DFT results

Formula & Space group & System & Method & Remark & Result & experimental value \\
\hline
PdNi$_3$La$_4$ & Pmm2 & - & r²SCAN & - & ΔH$_f$ -0.40 eV/atom & - \\
ScAgFr$_2$Br$_6$ & Fm$\bar{3}$m & - & r²SCAN+rVV10 & - & E$_{hull}$ 0.0 meV/atom; theoretical density 5.44 g/cm^3; formation energy per atom including spin-orbit coupling -1.731 eV/atom & - \\
Y3Ru2In & P4/mmm & +1% biaxial strain in the (110) plane & r²SCAN & - & lowest optical-branch frequency at the BZ center (negative for an imaginary mode) 62.24 cm^-1 & - \\
AgCuYSi$_2$ & I$\bar{4}$m2 & - & r²SCAN & - & electric field gradient V$_{zz}$ at Y 1.92 ×10²¹ V/m²; EFG asymmetry parameter η at the Y site 0.00; electric field gradient V$_{zz}$ at Cu -1.25 ×10²¹ V/m²; EFG asymmetry parameter η at the Cu site 0.00; unsigned quadrupole coupling constant (QCC) of Cu 6.66 MHz; highest-frequency Cu NQR line 3.33 MHz & - \\
MgZnTe2 & Pmc21 & - & r²SCAN+rVV10 and r²SCAN & - & frequency of the strongest IR mode 250 cm^-1; maximum IR mode intensity 153 km/mol; ΣI_IR 810 km/mol; highest polar longitudinal optical phonon frequency 289 cm^-1 & - \\
GaN (10$\bar{1}$0) covered by TaPd$_3$ & - & - & r²SCAN with HSE06 band edges & this method failed its lab check & φ$_{Bn}$ 0.93 eV; φ$_{Bp}$ 2.22 eV & - \\
HgAg$_4$ & Immm & - & BEEF-vdW & - & lowest optical-branch frequency at the BZ center (negative for an imaginary mode) 40.49 cm^-1 & - \\
L12 AuCu$_3$ & Pm$\bar{3}$m & - & r²SCAN & - & average frequency weighted by the Cu partial VDOS 154 cm^-1; average frequency weighted by the Au partial VDOS 107 cm^-1 & - \\
zinc-blende SiGe & - & complex formed by C replacing Si and P replacing Ge, modeled as an ordered alloy & HSE & C_Si–P_Ge(0) can rearrange into a lower defect; C_Si(0) can rearrange into a lower defect & E$_b$ (neutral defects, positive means attraction) 0.00 eV & - \\
Au$_2$Ca$_5$Sb & I4/mcm & - & r²SCAN & - & cell volume per atom 28.9 Å³ per atom & - \\
NiPtIr$_2$ & I$\bar{4}$m2 & keeping the Ir$_2$CoNi lattice & r²SCAN & without LO-TO splitting & ω$_{max}$(Γ) 275 cm^-1 & - \\
CaHF$_3$ & Cmce & - & r²SCAN & - & cell volume per atom 10.6 Å³ per atom & - \\
Fe$_5$CaO$_7$ & Cmcm & - & r²SCAN+U & - & conduction-band effective mass 29.00 mₑ & - \\
BaSrNi4Si2 & P-6m2 & - & r²SCAN & - & absorptive part of the interband relative permittivity at 3 eV 7.5; absorptive part of the interband relative permittivity at 5 eV 4.5 & - \\
Cu$_2$Zr$_8$AsP & P422 & 1/1 superlattice & optB86b-vdW & - & DOS near E$_F$ (about ±0.4 eV) 0.931 states/eV per atom & - \\
Sc2Ni2Cu & Immm & - & r²SCAN & - & absorptive part of the interband relative permittivity at 0.5 eV 76; absorptive part of the interband relative permittivity at 0.75 eV 45; absorptive part of the interband relative permittivity at 1 eV 33; absorptive part of the interband relative permittivity at 1.25 eV 25; absorptive part of the interband relative permittivity at 1.5 eV 22; absorptive part of the interband relative permittivity at 2 eV 21 & - \\
ZrMg$_6$O$_8$ & Fm$\bar{3}$m & temp. 300 K & r²SCAN & - & lattice thermal conductivity 8.7 W/m·K; lattice thermal conductivity without isotope scattering 8.8 W/m·K; κ$_{lat}$ (grain size 100 nm) 5.6 W/m·K; lattice heat diffusivity 2.9 mm²/s; isochoric heat capacity per unit volume 3.01 MJ/(m³ K); heat-capacity-weighted phonon–phonon linewidth in per cent of frequency 2.6 & - \\
crystalline Ru on an a-ZrO$_2$ substrate, with 2 interfacial O atoms per nm² & - & - & r²SCAN & a learned potential made the glass & vacuum WF of the gate electrode with the dielectric removed 5.467 eV; unrelaxed W$_{ad}$ 1.877 J/m^2 & - \\
Pt$_3$Ni$_3$Co$_2$ & Immm & - & r²SCAN + SOC & - & E$_{MCA}$ 0.44 meV per magnetic atom; μ₀H_a 10 T; hardness parameter κ 2.43; BH_max limit 149 kJ/m³; magnetic polarization J (spin only) 0.87 T & - \\
Ga$_2$InTeSe$_2$ & Cm & freestanding sheet, 1 ML & r²SCAN+D3(BJ)-ATM & doubtful & VBM depth below vacuum 5.46 eV & - \\
MnRb$_2$F$_5$ & P4/mmm & - & r²SCAN+U & - & ΔH$_f$ -3.00 eV/atom & - \\
wurtzite GaSb & P63mc & - & HSE & - & calculated energy band gap 0.57 eV & GaSb (P63mc): band gap 0.84 eV (nanostructure, monochromated valence EELS onset) \\
GaAg$_2$BSe$_4$ & I$\bar{4}$ & Ag vacancy, Wyckoff 2c, x = 0, y = 0.5, z = 0.25 & DD-RSH-CAM & - & (0/-1) thermodynamic transition level above the valence band edge 0.06 eV; (0/-1) thermodynamic transition level below the conduction band edge 2.23 eV & - \\
MgCa & Pm$\bar{3}$m & keeping the CaZn lattice & GGA-PBEsol & - & resistivity ρ at 300 K 10.8 μΩ-cm & - \\